DFT results

According to PBEsol, Al3GaP2Sb2 (No. 6) has a Vickers hardness (empirical estimate) of 5.385 GPa, a longitudinal speed of sound in a polycrystal of 5.435 km/s, a transverse speed of sound in a polycrystal of 3.026 km/s and an elastic Debye temperature of 346.3 K. According to r2SCAN, Ba4Pt3O9 (No. 1) has an energy above hull of 0.0 meV/atom, a cohesive energy of 5.10 eV/atom, a density of 8.33 g/cm³ and a formation energy with spin-orbit coupling of -1.939 eV/atom. At the r2SCAN level, KBe2B3O7 (No. 15) shows an electrons per atom (filled shells, K 3p) of 6.0, a band centre from the valence band top (filled shells, K 3p) of -10.44 eV, an electrons per atom (filled shells, B 2p) of 1.1, a band centre from the valence band top (filled shells, B 2p) of -4.56 eV, an electrons per atom (filled shells, O 2p) of 5.0 and a band centre from the valence band top (filled shells, O 2p) of -2.80 eV. According to r²SCAN+U, Yb3Fe5O12 (Ia-3d) has a site moments (Yb) of -0.89 μB and a site moments (O) of 0.05 μB. At the r2SCAN level, ScCoNiSi2 (I-4m2) shows an electrons per atom (filled shells, Si 3p) of 3.2 and a band centre from the Fermi level (filled shells, Si 3p) of -3.92 eV. At the r2SCAN level, BiAuOS (No. 12) shows a nearest neighbours (Bi–O) of 2.26 Å and a nearest neighbours (Au–S) of 2.38 Å. At the PBEsol level, Rh2Ga2Ge (P-3m1) shows a volume of 15.5 Å³/atom. According to r2SCAN, Ti8Au2C3N3 (P-3m1) has an interband ε2 (3 eV) of 12 and an interband ε2 (5 eV) of 9.1. At the r2SCAN level, La3Ga5ZrO14 (No. 150) (calculated at 600 K) shows a frequency below which heat is carried in 100 nm grains (50%) of 63 cm-1 and a frequency below which heat is carried in 100 nm grains (90%) of 423 cm-1. At the r²SCAN+rVV10 level, FrGdHgSe3 (No. 63) shows a mean Bader basin volume (Fr) of 41.8 Å³, a mean Bader basin volume (Gd) of 17.5 Å³, a mean Bader basin volume (Hg) of 24.2 Å³ and a mean Bader basin volume (Se) of 36.1 Å³. At the r²SCAN+rVV10 level, CsPbAsCl6 (P312) shows an electron effective mass of 1.10 m_e. At the r2SCAN level, La6BiO12 (No. 148) shows a log moment slope with log volume of 0.23 and a hydrostatic bulk modulus of 128 GPa. At the r2SCAN level, Mn3Pt (No. 194) shows a shear modulus of 65.9 GPa, a Young's modulus of 167 GPa, a Poisson ratio of 0.27, a density of 10.3 g/cm³, a hydrostatic bulk modulus of 120 GPa and a universal anisotropy index of 0.27. As measured, Mn3Pt (Pm-3m) has a bulk modulus of 111 GPa. According to r2SCAN, CaCuO2 (No. 63) has a hole mass (along c) of 0.32 m_e, a hole mass (along b) of 3.3 m_e and a hole mass (along a) of 41 m_e. According to r2SCAN, LiYPb2 (P4/mmm) has a nearest neighbours (Li–Pb) of 3.26 Å and a nearest neighbours (Y–Pb) of 3.26 Å. According to r2SCAN, PrZnSn (No. 194) has an interband ε2 (3 eV) of 15 and an interband ε2 (5 eV) of 8.5. At the r2SCAN level, Ti4Co2In5 (No. 10) shows an electrons per atom (filled shells, Ti 3d) of 2.9, a band centre from the Fermi level (filled shells, Ti 3d) of -1.85 eV, an electrons per atom (filled shells, Co 3d) of 7.8, a band centre from the Fermi level (filled shells, Co 3d) of -2.40 eV, an electrons per atom (filled shells, In 5s) of 1.1 and a band centre from the Fermi level (filled shells, In 5s) of -6.08 eV. At the r2SCAN level, Ag2HfIrO5 (No. 12) shows a density of 7.89 g/cm³, an energy above competing phases of 193 meV/atom and a cohesive energy of 5.15 eV/atom. According to HSE06, a fluorine interstitial complexed with a hydrogen interstitial (F_i–H_i) in monoclinic ZrO2 (remark: F_i–H_i can rearrange into a lower defect; F_i can rearrange into a lower defect) has a binding energy (positive if they attract) (Fermi level at mid-gap) of 0.65 eV and a binding energy (positive if they attract) (Fermi level at the conduction band's bottom) of -0.07 eV. At the r²SCAN+rVV10 level, NaLiB2N2H10 (No. 2) shows a bulk modulus of 17 GPa. At the PBEsol level, Mn2Fe3Ga3 (Pmmm) shows a plasma energy (carriers by spin, majority) of 2.1 eV, a states at Fermi level (carriers by spin, majority) of 0.18 per eV per atom, an electron phonon coupling lambda (carriers by spin, majority) of 0.15, a transport electron phonon coupling (carriers by spin, majority) of 0.15, a plasma energy (carriers by spin, minority) of 1.6 eV and a states at Fermi level (carriers by spin, minority) of 0.46 per eV per atom. At the SevenNet-l3i5 (machine-learned potential) level, Ga2BAlN3As (No. 6) shows a formation energy of -0.46 eV/atom. According to r2SCAN, a-FeCoB (atomic ratio Fe:Co:B = 39:33:28) (remark: a learned potential made the glass) has a density of 7.618 g/cm³, a mean coordination of 12.08, a mean bond length of 2.392 Å and a formation energy of -0.024 eV/atom. At the r2SCAN level, half-Heusler TmNiSb (calculated at 300 K) shows a lattice thermal conductivity of 11 W/(m K), an isotopically pure lattice thermal conductivity of 11 W/(m K), a lattice thermal conductivity in 100 nm grains of 7.0 W/(m K), a lattice thermal diffusivity of 5.5 mm²/s, an isochoric heat capacity of 1.96 MJ/(m³ K) and a heat capacity weighted anharmonic linewidth percent of frequency of 0.88. As measured, it has a thermal conductivity of 4.4 W/(m K) (295 K, measured total). At the MACE-MPA-0 (machine-learned potential) level, CdPtAl5 (No. 123) (remark: without LO-TO splitting) shows a highest zone-center phonon of 287 cm-1. According to r²SCAN+rVV10, TlPbPuBr6 (No. 163) has an electron density of states mass of 25 m_e, an effective density of conduction states at 300 K of 3.2e+21 per cm³, a distance to the next conduction band of its spin of 0.00 eV, a hole density of states mass of 23 m_e, an effective density of valence states at 300 K of 2.8e+21 per cm³ and a distance to the next valence band of its spin of 0.00 eV. At the PBEsol level, Cs2SnCl5Br (I4mm) shows a static dielectric constant of 6.5. According to PET-OMat-S (machine-learned potential), Ta3Nb4Ru6 (No. 166) has a lowest optical phonon at the zone centre (negative if imaginary) of 58.77 cm⁻¹. According to r²SCAN with HSE06 band edges, C on N's site in GaAl3N4 (Pmn21) (site 2a at 0 0.17 0.39) has a transition level above valence band (0/-1) of 1.68 eV and a transition level below conduction band (0/-1) of 3.29 eV. At the r²SCAN+U level, Mg(VO)2(PO4)2 (No. 5) shows an effective density of valence states at 300 K of 1.8e+20 per cm³, a distance to the next valence band of its spin of 0.10 eV and a distance to the valence top of the other spin of 1.34 eV. At the r2SCAN level, Rh4Pt4Sb (I4/mmm) shows a field gradient Vzz (Sb) of -4.87 ×10²¹ V/m², a field gradient's asymmetry (Sb) of 0.00, a quadrupole coupling size (Sb) of 63.9 MHz and a highest NQR line (Sb) of 19.2 MHz. At the rVV10 level, gray As (R-3m) shows a theoretical band gap of 0.00 eV. Experiment gives As (amorphous) a band gap of 1.18 eV (300 K).